Simulation summary

crystal, symmetry, system, functional, remark, result, experiment
RuCuZn2, Fm-3m, -, r2SCAN meta-GGA, -, shear modulus 61.8 GPa; Young's modulus 166 GPa, -
MgGa2TeSe3, P1, -, r2SCAN+rVV10, -, elastic constant (C44) 31.2 GPa; elastic constant (C55) 31.5 GPa; elastic constant (C66) 25.2 GPa; elastic constant (C14) 1.1 GPa; elastic constant (C15) -3.5 GPa; elastic constant (C16) 3.4 GPa, -
Mg2Rh4AlSi, P4/mmm, -, r2SCAN meta-GGA, -, resistivity times mean free path along worst axis 20.6 ×10⁻¹⁶ Ω m², -
NiAuBi3, P2_1/m, (001) surface plane, the study of adsorption in HSE06 (starting from r2SCAN's structures), -, adsorption energy of H by HSE06 0.526 eV; adsorption energy of CO by HSE06 0.00 eV; adsorption energy of H less that of CO by HSE06 0.52 eV, -
VW2Cr, P4/mmm, -, r2SCAN meta-GGA, -, mean Bader charge (V) 0.76 e; mean Bader charge (W) -0.50 e; mean Bader charge (Cr) 0.24 e, -
CaCd4F10, I4/mmm, -, r2SCAN shifted to the HSE06 gap, -, onset of direct absorption at 1 per μm 6.22 eV; theoretical onset above band gap 0.73 eV; onset of direct absorption at 10 per μm 6.63 eV; direct absorption at 589 nm 0.00 per μm; efficiency of an ideal solar cell 0.5 μm thick by direct absorption 0.0 %, -
Cu2TiS3, C2/m, -, r2SCAN + spin-orbit coupling, "The undoped crystal's own electrons and holes change the coefficient by 10 μV/K or more up to 10¹⁹ per cm³ at 600 K and up to 10²⁰ at 900 K, and the second set's often at heavier doping and lower temperature too. Those values hang on the gap, and on giving electrons and holes the same relaxation time. r2SCAN usually makes a gap too narrow", "undoped Seebeck coefficient (third, 300 K) 604 μV/K; undoped Seebeck coefficient (third, 600 K) 323 μV/K; undoped Seebeck coefficient (third, 900 K) 235 μV/K", -
Na2ZrMo3O12, C2/c, -, r2SCAN meta-GGA, -, field gradient Vzz (Na) 0.56 ×10²¹ V/m²; field gradient's asymmetry (Na) 0.35; quadrupole coupling size (Na) 1.40 MHz; highest NQR line (Na) 0.717 MHz; field gradient Vzz (Zr) 3.52 ×10²¹ V/m²; field gradient's asymmetry (Zr) 0.17, -
Ba4InIr3O12, C2/m, "(20-1) surface plane, top layer In, then Ba", r2SCAN meta-GGA, -, work function 4.04 eV, -
ScIrSe3, P2_1/c, no spin, r2SCAN meta-GGA, -, density 7.60 g/cm³; cohesive energy 4.75 eV/atom, -
rock-salt PuSb, -, -, r2SCAN meta-GGA, -, net magnetic moment 2.50 μB per atom, saturation moment per atom = 0.335 μB (magnetization along the easy [100] axis)
SrHg (111) [Pm-3m] contact to Hf2N2S (0001) [P-3m1], -, -, r2SCAN+rVV10 with HSE06 band edges, this method failed a lab check: a barrier's change between two metals on one substrate, electron barrier -0.116 eV; hole barrier 1.87 eV, -
cubic Ca2Ge, -, "substitutional Ga impurity at the Ge site, in the growth that favours it most", r2SCAN with HSE06 band edges, -, formation energy with Fermi level in mid gap 0.57 eV, -
KMgH2F, P4/mmm, -, r2SCAN meta-GGA, -, hole mass (in the ab plane) 0.57 m_e; hole mass (along c) 2.1 m_e, -
AlMoReO6, P4_2nm, -, HSE06 hybrid DFT, -, theoretical least direct gap 0.13 eV, -
Ca4Y2Mn3Al9, P-3m1, -, r2SCAN meta-GGA, -, shear modulus 49 GPa; Young's modulus 116 GPa, -